Computed values

PBEsol predicts that L12 ZrAl3 (Pm-3m) has a wavenumber of the lowest-lying optical phonon at the Brillouin zone centre (negative if imaginary) of 214.9 cm⁻¹, a mean coefficient of linear thermal expansion at T = 300 K of 11.23 ×10⁻⁶ K⁻¹, a macroscopic Grüneisen parameter at 300 K of 1.651, an isobaric heat capacity Cp at T = 300 K of 92.16 J/(mol K) and an entropy at 298.15 K of 100.20 J/(mol K). As measured, ZrAl3 (tetragonal, I4/mmm) has a linear thermal expansion coefficient of 12.1 10⁻⁶/K. PBEsol gives wurtzite CdTe a wavenumber of the lowest-lying optical phonon at the Brillouin zone centre (negative if imaginary) of 27.06 cm⁻¹, a mean coefficient of linear thermal expansion at T = 300 K of 4.719 ×10⁻⁶ K⁻¹, a basal-plane linear expansion coefficient α⊥ at 300 K of 4.712 ×10⁻⁶ K⁻¹, a linear thermal expansion coefficient parallel to the c axis at 300 K of 4.735 ×10⁻⁶ K⁻¹, a macroscopic Grüneisen parameter at 300 K of 0.496 and an isobaric heat capacity Cp at T = 300 K of 48.80 J/(mol K). As measured, CdTe (F-43m) has a linear thermal expansion coefficient of 5 10⁻⁶/K (298 K, approximate value), a linear thermal expansion coefficient of 4.9 10⁻⁶/K (300 K), a Grüneisen parameter of 0.52 (high-temperature value, thermal expansion) and a heat capacity of 50.2 J/(mol K) (298 K, experimental value from handbooks). As measured, CdTe (zincblende, F-43m) has a linear thermal expansion coefficient of 4.9 10⁻⁶/K (average). PBEsol predicts that BaP₂Pd₂ (I4/mmm, #139) has a wavenumber of the lowest-lying optical phonon at the Brillouin zone centre (negative if imaginary) of 57.94 cm⁻¹, a mean coefficient of linear thermal expansion at T = 300 K of 19.10 ×10⁻⁶ K⁻¹, a macroscopic Grüneisen parameter at 300 K of 2.874, an isobaric heat capacity Cp at T = 300 K of 125.60 J/(mol K) and an entropy at 298.15 K of 190.85 J/(mol K). PET-OMAD-S (machine-learned potential) gives AuCu₂ (Fd3̄m, #227) a wavenumber of the lowest-lying optical phonon at the Brillouin zone centre (negative if imaginary) of 49.15 cm⁻¹, a mean coefficient of linear thermal expansion at T = 300 K of 18.44 ×10⁻⁶ K⁻¹, a macroscopic Grüneisen parameter at 300 K of 2.937, an isobaric heat capacity Cp at T = 300 K of 74.85 J/(mol K) and an entropy at 298.15 K of 118.50 J/(mol K). PET-OMAD-S (machine-learned potential) predicts that Si₅Sn (I4̄m2, #119) has a wavenumber of the lowest-lying optical phonon at the Brillouin zone centre (negative if imaginary) of 75.59 cm⁻¹, a mean coefficient of linear thermal expansion at T = 300 K of 2.185 ×10⁻⁶ K⁻¹, a macroscopic Grüneisen parameter at 300 K of 0.316, an isobaric heat capacity Cp at T = 300 K of 126.24 J/(mol K) and an entropy at 298.15 K of 146.46 J/(mol K). PET-OMAD-S (machine-learned potential) gives CaSn (Cmcm, #63) a wavenumber of the lowest-lying optical phonon at the Brillouin zone centre (negative if imaginary) of 57.86 cm⁻¹, a mean coefficient of linear thermal expansion at T = 300 K of 18.27 ×10⁻⁶ K⁻¹, a macroscopic Grüneisen parameter at 300 K of 1.537, an isobaric heat capacity Cp at T = 300 K of 49.54 J/(mol K) and an entropy at 298.15 K of 82.00 J/(mol K). Experimentally, it has a standard entropy of 70.7 J/(mol K) (298 K). PET-OMAD-S (machine-learned potential) gives AlN₄ScY₂ (R3̄m, #166) a wavenumber of the lowest-lying optical phonon at the Brillouin zone centre (negative if imaginary) of 102.1 cm⁻¹, a mean coefficient of linear thermal expansion at T = 300 K of 10.80 ×10⁻⁶ K⁻¹, a basal-plane linear expansion coefficient α⊥ at 300 K of 11.68 ×10⁻⁶ K⁻¹, a linear thermal expansion coefficient parallel to the c axis at 300 K of 9.045 ×10⁻⁶ K⁻¹, a macroscopic Grüneisen parameter at 300 K of 2.188 and an isobaric heat capacity Cp at T = 300 K of 160.72 J/(mol K). PET-OMAD-S (machine-learned potential) predicts that CdO₂Zn (R3m, #160) has a wavenumber of the lowest-lying optical phonon at the Brillouin zone centre (negative if imaginary) of 60.22 cm⁻¹, a mean coefficient of linear thermal expansion at T = 300 K of 3.448 ×10⁻⁶ K⁻¹, a macroscopic Grüneisen parameter at 300 K of 0.470, an isobaric heat capacity Cp at T = 300 K of 83.60 J/(mol K) and an entropy at 298.15 K of 105.20 J/(mol K). PBEsol gives AuIn2 (Fm-3m) a wavenumber of the lowest-lying optical phonon at the Brillouin zone centre (negative if imaginary) of 117.2 cm⁻¹, a mean coefficient of linear thermal expansion at T = 300 K of 17.27 ×10⁻⁶ K⁻¹, a macroscopic Grüneisen parameter at 300 K of 2.045, an isobaric heat capacity Cp at T = 300 K of 76.50 J/(mol K) and an entropy at 298.15 K of 140.55 J/(mol K). PBEsol gives AlRh (P6₃/mmc, #194) a wavenumber of the lowest-lying optical phonon at the Brillouin zone centre (negative if imaginary) of 98.62 cm⁻¹, a mean coefficient of linear thermal expansion at T = 300 K of 9.789 ×10⁻⁶ K⁻¹, a basal-plane linear expansion coefficient α⊥ at 300 K of 13.21 ×10⁻⁶ K⁻¹, a linear thermal expansion coefficient parallel to the c axis at 300 K of 2.947 ×10⁻⁶ K⁻¹, a macroscopic Grüneisen parameter at 300 K of 1.964 and an isobaric heat capacity Cp at T = 300 K of 46.70 J/(mol K). PBEsol predicts that antifluorite Rb2Te (Fm-3m) has a wavenumber of the lowest-lying optical phonon at the Brillouin zone centre (negative if imaginary) of 71.75 cm⁻¹, a mean coefficient of linear thermal expansion at T = 300 K of 28.09 ×10⁻⁶ K⁻¹, a macroscopic Grüneisen parameter at 300 K of 1.313, an isobaric heat capacity Cp at T = 300 K of 76.65 J/(mol K) and an entropy at 298.15 K of 167.01 J/(mol K). PBEsol gives Ni2Si (I4/mmm) a wavenumber of the lowest-lying optical phonon at the Brillouin zone centre (negative if imaginary) of 217.8 cm⁻¹, a mean coefficient of linear thermal expansion at T = 300 K of 8.347 ×10⁻⁶ K⁻¹, a macroscopic Grüneisen parameter at 300 K of 1.532, an isobaric heat capacity Cp at T = 300 K of 66.87 J/(mol K) and an entropy at 298.15 K of 74.34 J/(mol K). Experiment gives Ni2Si (Pnma) a linear thermal expansion coefficient of 19 10⁻⁶/K and a heat capacity of 16.8 cal/(mol K) (293 K). PBEsol gives Heusler ScNi2Sn (Fm-3m) a wavenumber of the lowest-lying optical phonon at the Brillouin zone centre (negative if imaginary) of 105.8 cm⁻¹, a mean coefficient of linear thermal expansion at T = 300 K of 13.92 ×10⁻⁶ K⁻¹, a macroscopic Grüneisen parameter at 300 K of 2.213, an isobaric heat capacity Cp at T = 300 K of 99.00 J/(mol K) and an entropy at 298.15 K of 140.96 J/(mol K). PET-OMAD-S (machine-learned potential) predicts that F₂Pb (Fm3̄m, #225) has a wavenumber of the lowest-lying optical phonon at the Brillouin zone centre (negative if imaginary) of 104.9 cm⁻¹, a mean coefficient of linear thermal expansion at T = 300 K of 34.89 ×10⁻⁶ K⁻¹, a macroscopic Grüneisen parameter at 300 K of 3.153, an isobaric heat capacity Cp at T = 300 K of 78.24 J/(mol K) and an entropy at 298.15 K of 114.66 J/(mol K). Experimentally, it has a linear thermal expansion coefficient of 25.4 10⁻⁶/K (295 K, X-ray diffraction), a Grüneisen parameter of 0.8 (fluorite, low-temperature limit), a heat capacity of 74.27 J/(mol K) (beta, 298.15 K) and a standard entropy of 114.43 J/(mol K) (beta). PBEsol predicts that rutile O₂Os (at 2.5 GPa) has a wavenumber of the lowest-lying optical phonon at the Brillouin zone centre (negative if imaginary) of 153.4 cm⁻¹, a mean coefficient of linear thermal expansion at T = 300 K of 1.978 ×10⁻⁶ K⁻¹, a macroscopic Grüneisen parameter at 300 K of 0.661, an isobaric heat capacity Cp at T = 300 K of 54.21 J/(mol K) and an entropy at 298.15 K of 51.84 J/(mol K). When O2Os (P42/mnm) at ambient pressure is measured, the heat capacity is 13.646 cal/(mol K) (298 K) and the standard entropy is 12.4 cal/(mol K) (298 K). When O2Os (rutile, P42/mnm) at ambient pressure is measured, the linear thermal expansion coefficient is 0 10⁻⁶/K (along c, 298 K). PBEsol predicts that defect chalcopyrite CdIn₂Te₄ has a wavenumber of the lowest-lying optical phonon at the Brillouin zone centre (negative if imaginary) of 45.38 cm⁻¹, a mean coefficient of linear thermal expansion at T = 300 K of 9.509 ×10⁻⁶ K⁻¹, a macroscopic Grüneisen parameter at 300 K of 0.635, an isobaric heat capacity Cp at T = 300 K of 171.22 J/(mol K) and an entropy at 298.15 K of 331.17 J/(mol K). PET-OMAD-S (machine-learned potential) gives AlGaP₂ (P4̄m2, #115) a wavenumber of the lowest-lying optical phonon at the Brillouin zone centre (negative if imaginary) of 112.8 cm⁻¹, a mean coefficient of linear thermal expansion at T = 300 K of 3.628 ×10⁻⁶ K⁻¹, a macroscopic Grüneisen parameter at 300 K of 0.502, an isobaric heat capacity Cp at T = 300 K of 85.52 J/(mol K) and an entropy at 298.15 K of 97.72 J/(mol K). PET-OMAD-S (machine-learned potential) predicts that L12 Pt₃Sc has a wavenumber of the lowest-lying optical phonon at the Brillouin zone centre (negative if imaginary) of 127.2 cm⁻¹, a mean coefficient of linear thermal expansion at T = 300 K of 11.24 ×10⁻⁶ K⁻¹, a macroscopic Grüneisen parameter at 300 K of 2.646, an isobaric heat capacity Cp at T = 300 K of 97.72 J/(mol K) and an entropy at 298.15 K of 143.64 J/(mol K). PBEsol gives Co2ZrSi2 (I4/mmm) a wavenumber of the lowest-lying optical phonon at the Brillouin zone centre (negative if imaginary) of 174.2 cm⁻¹, a mean coefficient of linear thermal expansion at T = 300 K of 7.390 ×10⁻⁶ K⁻¹, a macroscopic Grüneisen parameter at 300 K of 1.634, an isobaric heat capacity Cp at T = 300 K of 108.70 J/(mol K) and an entropy at 298.15 K of 113.60 J/(mol K). PET-OMAD-S (machine-learned potential) gives Hf2ZrC3 (I4/mmm) a wavenumber of the lowest-lying optical phonon at the Brillouin zone centre (negative if imaginary) of 118.0 cm⁻¹, a mean coefficient of linear thermal expansion at T = 300 K of 5.953 ×10⁻⁶ K⁻¹, a macroscopic Grüneisen parameter at 300 K of 1.553, an isobaric heat capacity Cp at T = 300 K of 116.16 J/(mol K) and an entropy at 298.15 K of 121.50 J/(mol K). PET-OMAD-S (machine-learned potential) gives tetragonal H₂Ti a wavenumber of the lowest-lying optical phonon at the Brillouin zone centre (negative if imaginary) of 1152 cm⁻¹, a mean coefficient of linear thermal expansion at T = 300 K of 10.32 ×10⁻⁶ K⁻¹, a macroscopic Grüneisen parameter at 300 K of 1.920, an isobaric heat capacity Cp at T = 300 K of 27.999 J/(mol K) and an entropy at 298.15 K of 27.876 J/(mol K). In the lab, H2Ti (I4/mmm) shows a heat capacity of 30.3 J/(mol K) (298.15 K) and a standard entropy of 29.7 J/(mol K) (298.15 K). In the lab, H2Ti (Fm-3m) shows a linear thermal expansion coefficient of 12.53 10⁻⁶/K (powder, 303 to 673 K, in-situ EXAFS). PBEsol gives L12 AuCu₃ (Pm3̄m, #221) a wavenumber of the lowest-lying optical phonon at the Brillouin zone centre (negative if imaginary) of 126.3 cm⁻¹, a mean coefficient of linear thermal expansion at T = 300 K of 13.80 ×10⁻⁶ K⁻¹, a macroscopic Grüneisen parameter at 300 K of 2.262, an isobaric heat capacity Cp at T = 300 K of 98.68 J/(mol K) and an entropy at 298.15 K of 143.20 J/(mol K). Experimentally, it has a linear thermal expansion coefficient of 15.9 10⁻⁶/K (Cu3Au I, ordered, 293 K), a heat capacity of 24.5 J/(mol K) for Cu0.75Au0.25 (298.15 K, isothermal calorimetry) and a standard entropy of 37.15 J/(mol K) for Cu0.75Au0.25 (S(298.15 K) - S(0) from isothermal calorimetry). PBEsol predicts that L21 HfInPd₂ has a wavenumber of the lowest-lying optical phonon at the Brillouin zone centre (negative if imaginary) of 91.69 cm⁻¹, a mean coefficient of linear thermal expansion at T = 300 K of 11.79 ×10⁻⁶ K⁻¹, a macroscopic Grüneisen parameter at 300 K of 2.446, an isobaric heat capacity Cp at T = 300 K of 101.32 J/(mol K) and an entropy at 298.15 K of 174.84 J/(mol K). PET-OMAD-S (machine-learned potential) predicts that wurtzite InP (P63mc) has a wavenumber of the lowest-lying optical phonon at the Brillouin zone centre (negative if imaginary) of 53.44 cm⁻¹, a mean coefficient of linear thermal expansion at T = 300 K of 4.781 ×10⁻⁶ K⁻¹, a basal-plane linear expansion coefficient α⊥ at 300 K of 3.708 ×10⁻⁶ K⁻¹, a linear thermal expansion coefficient parallel to the c axis at 300 K of 6.926 ×10⁻⁶ K⁻¹, a macroscopic Grüneisen parameter at 300 K of 0.611 and an isobaric heat capacity Cp at T = 300 K of 45.40 J/(mol K). Experiment gives InP (F-43m) a linear thermal expansion coefficient of 4.5 10⁻⁶/K (300 K), a linear thermal expansion coefficient of 4.75 10⁻⁶/K (288 to 923 K) and a Grüneisen parameter of 0.6 (high-temperature value, thermal expansion). Experiment gives InP (cubic, F-43m) a heat capacity of 45.44 J/(mol K). Experiment gives InP (sphalerite, F-43m) a linear thermal expansion coefficient of 4.6 10⁻⁶/K (300 K). PBEsol gives BLuS₃ (R3̄c, #167) a wavenumber of the lowest-lying optical phonon at the Brillouin zone centre (negative if imaginary) of 17.40 cm⁻¹, a mean coefficient of linear thermal expansion at T = 300 K of 1.425 ×10⁻⁶ K⁻¹, a macroscopic Grüneisen parameter at 300 K of 0.177, an isobaric heat capacity Cp at T = 300 K of 102.60 J/(mol K) and an entropy at 298.15 K of 144.20 J/(mol K). PET-OMAD-S (machine-learned potential) predicts that SnTi₂ (P6₃/mmc, #194) has a wavenumber of the lowest-lying optical phonon at the Brillouin zone centre (negative if imaginary) of 51.87 cm⁻¹, a mean coefficient of linear thermal expansion at T = 300 K of 13.24 ×10⁻⁶ K⁻¹, a basal-plane linear expansion coefficient α⊥ at 300 K of 11.26 ×10⁻⁶ K⁻¹, a linear thermal expansion coefficient parallel to the c axis at 300 K of 17.21 ×10⁻⁶ K⁻¹, a macroscopic Grüneisen parameter at 300 K of 2.067 and an isobaric heat capacity Cp at T = 300 K of 71.49 J/(mol K). PBEsol gives Ge₂Ru₂Y (I4/mmm, #139) a wavenumber of the lowest-lying optical phonon at the Brillouin zone centre (negative if imaginary) of 113.1 cm⁻¹, a mean coefficient of linear thermal expansion at T = 300 K of 7.820 ×10⁻⁶ K⁻¹, a macroscopic Grüneisen parameter at 300 K of 1.543, an isobaric heat capacity Cp at T = 300 K of 119.20 J/(mol K) and an entropy at 298.15 K of 162.05 J/(mol K). PBEsol gives InPd₂Y (Fm3̄m, #225) a wavenumber of the lowest-lying optical phonon at the Brillouin zone centre (negative if imaginary) of 80.92 cm⁻¹, a mean coefficient of linear thermal expansion at T = 300 K of 15.33 ×10⁻⁶ K⁻¹, a macroscopic Grüneisen parameter at 300 K of 2.503, an isobaric heat capacity Cp at T = 300 K of 102.04 J/(mol K) and an entropy at 298.15 K of 175.04 J/(mol K). PBE predicts that antifluorite Li2S (Fm-3m) (at 20 GPa) has a wavenumber of the lowest-lying optical phonon at the Brillouin zone centre (negative if imaginary) of 504.2 cm⁻¹, a mean coefficient of linear thermal expansion at T = 300 K of 6.967 ×10⁻⁶ K⁻¹, a macroscopic Grüneisen parameter at 300 K of 0.907, an isobaric heat capacity Cp at T = 300 K of 53.94 J/(mol K) and an entropy at 298.15 K of 43.11 J/(mol K). In experiments on Li2S (Fm-3m) at ambient pressure, the standard entropy is 61 J/(mol K) (298 K). PET-OMAD-S (machine-learned potential) gives antifluorite Rb₂Se (Fm3̄m, #225) a wavenumber of the lowest-lying optical phonon at the Brillouin zone centre (negative if imaginary) of 77.24 cm⁻¹, a mean coefficient of linear thermal expansion at T = 300 K of 22.47 ×10⁻⁶ K⁻¹, a macroscopic Grüneisen parameter at 300 K of 1.042, an isobaric heat capacity Cp at T = 300 K of 75.54 J/(mol K) and an entropy at 298.15 K of 159.66 J/(mol K). Experiment gives Rb2Se (Fm-3m) a heat capacity of 74.7 J/(mol K) (298.15 K). PBEsol predicts that K₂Te (Fm3̄m, #225) has a wavenumber of the lowest-lying optical phonon at the Brillouin zone centre (negative if imaginary) of 105.0 cm⁻¹, a mean coefficient of linear thermal expansion at T = 300 K of 27.62 ×10⁻⁶ K⁻¹, a macroscopic Grüneisen parameter at 300 K of 1.289, an isobaric heat capacity Cp at T = 300 K of 75.96 J/(mol K) and an entropy at 298.15 K of 144.57 J/(mol K). PBEsol gives BPbSc₃ (Pm3̄m, #221) a wavenumber of the lowest-lying optical phonon at the Brillouin zone centre (negative if imaginary) of 110.2 cm⁻¹, a mean coefficient of linear thermal expansion at T = 300 K of 9.290 ×10⁻⁶ K⁻¹, a macroscopic Grüneisen parameter at 300 K of 1.301, an isobaric heat capacity Cp at T = 300 K of 110.00 J/(mol K) and an entropy at 298.15 K of 145.75 J/(mol K).